| compound | space group | case | method | remark | result | experiment |
|---|---|---|---|---|---|---|
| Li9Mn2P4Cl | I4/m | - | the learned potential PET-OMATPES, at its own relaxed structure and not DFT's | - | volume after relaxation with a machine learning potential 16.04 Å³/atom; formation energy ΔE$_{f}$ with structures relaxed and evaluated by a machine-learned interatomic potential -0.898 eV/atom; ΔE$_{MLIP}$ vs. competing phases (all phases MLIP-relaxed) 23 meV per atom | - |
| trigonal Li$_{5}$Cd$_{2}$Pb$_{2}$ | P$\bar{3}$m1, trigonal | - | r²SCAN | - | crystal density 6.33 g cm⁻³; atomisation energy per atom 2.05 eV/atom; density of states at the Fermi level 0.19 per eV per atom | - |
| trigonal SrMg$_{2}$Bi$_{2}$ | P$\bar{3}$m1, trigonal | - | r²SCAN | - | K$_{0}$ 37 GPa | - |
| hexagonal Mn$_{5}$Ge$_{3}$ | P6$_{3}$/mcm, hexagonal | - | r²SCAN | - | max. atomic moment 3.45 Bohr magnetons; magnetization 1.60 T; magnitude of the spin polarization at the Fermi level 8 %; magnetic energy difference ΔE = E$_{other}$ − E$_{FM}$ (lowest-energy other order) 14 meV per magnetic atom | ordered moment = 2.6 μB (hexagonal D8_8 Mn5Si3-type, for Mn, magnetometry), saturation magnetisation = 1.343 T (bulk material) |
| BIBO (bismuth triborate) | - | - | r²SCAN+D3 | - | total magnetic moment per atom 0.00 Bohr magnetons per atom | - |
| tetragonal lithium chromate | I$\bar{4}$2d, tetragonal | - | GGA-PBE | - | crystal density 2.56 g cm⁻³; formation energy with respect to competing phases 21 meV per atom; atomisation energy per atom 4.88 eV/atom | Li2CrO4 (phenacite structure, R-3): density = 2.426 g/cm³ |
| rhombohedral NaSmSe$_{2}$ | R$\bar{3}$m, rhombohedral | - | GGA-PBE | 4f moments left out | total magnetic moment per atom 0.00 Bohr magnetons per atom | - |
| tetragonal PbThF$_{8}$ | I$\bar{4}$, tetragonal | - | r²SCAN+rVV10 | - | ΔE$_{f}$ -3.22 eV/atom | - |
| gallium arsenide | - | P = 2 GPa | PET-OMAD-S (machine-learned potential) | - | K$_{0}$ 73 GPa | GaAs (F-43m): bulk modulus = 78 GPa (single crystal, undoped, ultrasound) |
| orthorhombic ordered PbHf$_{0.5}$Ti$_{0.5}$O$_{3}$ | Pmm2, orthorhombic | - | SevenNet-0 (machine-learned potential) | - | lowest zone-center optical phonon frequency (negative if imaginary) -41.20 cm^-1 | - |
| Sc2NF | R-3m | - | r²SCAN | - | ΔE$_{f}$ -2.30 eV/atom | - |
| monoclinic ordered Hf$_{0.8}$Zr$_{0.2}$N | C2/m, monoclinic | - | GGA-PBEsol | - | DOS within ~0.4 eV of E$_{F}$ 0.308 states/eV per atom | - |
| half-Heusler LuAuSn | - | - | GGA-PBEsol | - | Poisson's ratio (Hill) 0.289; aggregate compressional wave velocity V$_{P}$ 3.715 km/s; transverse wave speed c$_{T}$ in a polycrystalline solid 2.022 km/s; Debye temperature derived from elastic moduli 234.5 K | - |
| hexagonal cadmium telluride | P6$_{4}$22, hexagonal | - | GGA-PBE | - | crystal density 6.18 g cm⁻³; formation energy with respect to competing phases 107 meV per atom; atomisation energy per atom 1.94 eV/atom; density of states at the Fermi level 0.00 per eV per atom | CdTe (F-43m): density = 5.86 g/cm³ (300 K), cohesive energy = 2.06 eV per atom (heats of formation) |
| trigonal LiAu$_{2}$ | P$\bar{3}$m1, trigonal | - | PET-OMat-S (machine-learned potential) | - | lowest zone-center optical phonon frequency (negative if imaginary) 31.55 cm^-1 | - |
| tetragonal Ba$_{2}$OTe | P4/nmm, tetragonal | - | r²SCAN | - | computed electronic band gap 2.19 eV | optical gap = 3.0 eV (approximate value) |
| PbF2 | Fm-3m | - | r²SCAN | - | minimum optical vibrational frequency 105 cm^-1; negative-permittivity bandwidth in the 30–330 cm⁻¹ range 222 cm^-1 | - |
| Li3CdGe | R3m | - | r²SCAN+rVV10 | - | crystal density 4.23 g cm⁻³; formation energy with respect to competing phases 35 meV per atom; atomisation energy per atom 2.35 eV/atom; density of states at the Fermi level 0.21 per eV per atom | - |
| Ni3Ga2Al | P6/mmm | - | r²SCAN | - | total magnetic moment per atom 0.00 Bohr magnetons per atom | - |
| orthorhombic LiI·H$_{2}$O | Pmma, orthorhombic | - | rev-vdW-DF2 | - | ΔE$_{f}$ -1.11 eV/atom | LiH2IO (Pm-3m): formation enthalpy = -590.5 kJ/mol (powder, 298.15 K, National Bureau of Standards evaluation of thermochemical measurements) |
| HoO(OH) | P63mc | - | r²SCAN+rVV10 | - | crystal density 7.91 g cm⁻³; formation energy with respect to competing phases 178 meV per atom | - |
| BaSiTeO6 | P312 | - | HSEsol | - | computed electronic band gap 5.54 eV | - |
| hexagonal silver iodide | P$\bar{6}$m2, hexagonal | - | r²SCAN+rVV10 | - | volume 28.9 Å³/atom | AgI (P6mm): volume = 34.45 Å³/atom (diffraction) |
| rhombohedral BaRh$_{3}$PbBi$_{2}$ | R$\bar{3}$m, rhombohedral | - | r²SCAN | - | volume 24.8 Å³/atom | - |